First-principles data

Compound; Symmetry; lab value; Theory; Result
NaTlCl3; R3; -; HSE06; "calculated minimum direct energy gap 2.89 eV; calculated band gap including spin-orbit coupling 2.79 eV; calculated lowest direct energy gap with spin–orbit effects 2.90 eV"
sodium chromium titanium sulfide (Na2CrTi2S6); C2/m, No. 12; -; HSE06; calculated minimum direct energy gap 1.39 eV
strontium indium niobium oxide (Sr2InNbO6); P21/c, No. 14; -; PBEsol; calculated minimum direct energy gap 3.85 eV
Rb2KCuO2; Pnnm; -; HSE06; "calculated minimum direct energy gap 2.92 eV; calculated band gap including spin-orbit coupling 2.78 eV"
wurtzite ZnTe; P63mc; ZnTe (P63mc): band gap = 2.3 eV (nanostructure, micro-photoluminescence of single nanowires at room temperature); GW (G₀W₀@r²SCAN); "calculated minimum direct energy gap 2.63 eV; Z(VBM) 0.78; QP weight at the CBM 0.80; calculated band gap including spin-orbit coupling 2.36 eV; calculated lowest direct energy gap with spin–orbit effects 2.36 eV"
cerium palladium fluoride (CePdF6); P-31c, No. 163; -; HSE06; calculated minimum direct energy gap 2.90 eV
cesium silver mercury chloride (Cs2Ag2HgCl6); R-3m, No. 166; -; HSE06; "calculated minimum direct energy gap 2.20 eV; calculated band gap including spin-orbit coupling 2.14 eV; calculated lowest direct energy gap with spin–orbit effects 2.14 eV"
mercury cadmium selenide (HgCd2Se3); Cc, No. 9; -; GW (G₀W₀@r²SCAN); "calculated minimum direct energy gap 0.89 eV; Z(VBM) 0.71; QP weight at the CBM 0.74; calculated band gap including spin-orbit coupling 0.78 eV; calculated lowest direct energy gap with spin–orbit effects 0.78 eV"